{"formula": "In2Pd8Se (P4/mmm, Z = 1, powder X-ray diffraction)", "source": "experimental", "unit cell volume": "175.7 Å³, or 15.97 Å³ per atom"}
{"formula": "LiAlGeO4 (R-3, hexagonal axes, 126 atoms per cell, diffraction)", "source": "experimental", "unit cell volume": "1509 Å³, or 11.98 Å³ per atom"}